Calculated properties

PBEsol predicts that TiTaC2 (P4/mmm) has a bulk modulus B of 309 GPa.
r2SCAN gives HfRuN (P3m1, No. 156) a bulk modulus B of 216 GPa.
Measurements on C (P63/mmc) find a bulk modulus of 33.8 GPa (graphite, high-pressure compression). rev-vdW-DF2 predicts that graphite (carbon) (P63/mmc, No. 194) has a bulk modulus B of 160 GPa.
PBE gives Pd3Ga (Cmcm, No. 63) a bulk modulus B of 156 GPa.
Experimentally, ZnS (P63mc) has a bulk modulus of 76.4 GPa (single crystal). PBEsol gives wurtzite zinc sulfide a bulk modulus B of 79 GPa.
PET-OMAD-S (machine-learned potential) predicts that chalcopyrite zinc silicon arsenide (I-42d, No. 122) has a bulk modulus B of 71 GPa.
PBEsol gives rhombohedral lanthanum oxyfluoride (R-3m, No. 166) a bulk modulus B of 120 GPa.
PBEsol predicts that La2PSe (P4/mmm, No. 123) has a bulk modulus B of 80 GPa.
Experiment gives HgAl2Se4 (defect chalcopyrite, I-4) a bulk modulus of 66 GPa (second-order Birch-Murnaghan fit, high-pressure X-ray diffraction). PET-MAD-S 1.6 (machine-learned potential) predicts that HgAl2Se4 (I-4, No. 82) (constrained to the HgAl2S4 lattice) has a bulk modulus B of 71 GPa.
PBE predicts that HfNiGe (F-43m, No. 216) has a bulk modulus B of 143 GPa.
r²SCAN+rVV10 gives TlAlSi2S6 (P1) a bulk modulus B of 33 GPa.
r2SCAN gives Hf2Mo3Re (P63/mmc, No. 194) a bulk modulus B of 222 GPa.